Hf2TiSiC4 in P3m1, #156, ordered P3m1 structure with 20% unlike-atom pairs by PET-OMat-S (machine-learned potential) => volume per atom 14 Å³/atom
Y3C (yttrium carbide) in Immm, #71 by rev-vdW-DF2 => volume per atom 25 Å³/atom
WAs (tungsten arsenide) in Pnma, #62 by TPSS => volume per atom 16 Å³/atom
ordered In0.5Ga0.5Sb in P4/mmm, #123, uniaxial strain ε = +1% along [110] by PBEsol => volume per atom 26 Å³/atom
intermetallic CoCuAl5 in R3m, #160 by EAM (force field) (remark: doubtful: it relaxed to a cell whose proportions differ from the given one's by over 8%) => volume per atom 15 Å³/atom
ZnIn2Se4 (zinc indium selenide) in P-42m, #111 by r2SCAN+D4 => volume per atom 27 Å³/atom; vs experimental value: ZnIn2Se4 (I-4): volume 26.60 Å³/atom (diffraction)
ScMgB in R-3m by r2SCAN => volume per atom 17 Å³/atom
Pd5CuP (palladium copper phosphide) in P4/mmm, #123 by r2SCAN => volume per atom 15 Å³/atom
ordered Sn0.25Si0.75O2 in Immm, #71 by PBEsol => volume per atom 9 Å³/atom
ordered MgS0.6Se0.2Te0.2 in Imm2, #44 by HSE06 => volume per atom 25 Å³/atom
C8H9NOTe in P-1, #2, external pressure of 1.5 GPa by PET-MAD-S 1.6+D3(BJ) (machine-learned potential) => volume per atom 10 Å³/atom
intermetallic MgCuAl in P-62m, #189 by HSEsol+SOC => volume per atom 16 Å³/atom
Ba2CaSe3 (barium calcium selenide) in P-3m1, #164 by r2SCAN => volume per atom 33 Å³/atom
AgHg2InS4 (silver mercury indium sulfide) in Cm, #8 by AM05 => volume per atom 25 Å³/atom
10H-SiC in P3m1, #156 by GFN1-xTB (tight binding) => volume per atom 11 Å³/atom; vs experimental value: volume 10.34 Å³/atom (diffraction)
Th3S3H3IBr2 in Cm, #8 by HSE06+D3(BJ) => volume per atom 23 Å³/atom
Mo4N3 (molybdenum nitride) in I4/mmm, #139 by r2SCAN => volume per atom 11 Å³/atom
InCu2Sb (indium copper antimonide) in P2_1/m, #11 by PET-OMat-S (machine-learned potential) => volume per atom 19 Å³/atom
V4ZnC2As in P-6m2 by r2SCAN => volume per atom 12 Å³/atom
TiVCr2N4 (titanium vanadium chromium nitride) in Pmmm, #47, external pressure of 6 GPa by PET-OMat-S (machine-learned potential) => volume per atom 9 Å³/atom
ordered Mg0.75Hg0.25Te in P-43m, #215 by LDA => volume per atom 33 Å³/atom
pyrite-type SiO2 by PBEsol => volume per atom 7 Å³/atom; vs experimental value: SiO2 (P3221): volume 12.54 Å³/atom (diffraction)
intermetallic TaAgZn2 in P4mm, #99 by HSE06 => volume per atom 16 Å³/atom
As2SO in P-1 by LDA => volume per atom 18 Å³/atom
intermetallic ScTiNi4Ga2 in P-6m2, #187 by r2SCAN => volume per atom 14 Å³/atom
Mn2Co3Si (manganese cobalt silicide) in P-3m1, #164 by r2SCAN => volume per atom 11 Å³/atom
GaF3 (gallium fluoride) in Cmcm, #63 by r2SCAN => volume per atom 13 Å³/atom; vs experimental value: GaF3 (R-3c): volume 11.77 Å³/atom (293 K, diffraction)
C22H28Cd2Cl2N4O6 in P-1, #2 by r2SCAN+rVV10 => volume per atom 11 Å³/atom
Ti2VSi3 in Amm2 by PBEsol => volume per atom 14 Å³/atom
ordered Hg0.4Cd0.6Se0.8Te0.2 in Imm2, #44, +2% biaxial strain parallel to (100) by r2SCAN => volume per atom 31 Å³/atom
CsPuHBr6 in P1 by r2SCAN+rVV10 => volume per atom 36 Å³/atom
intermetallic Sc3Ni8Ag in R3m, #160 by r2SCAN => volume per atom 13 Å³/atom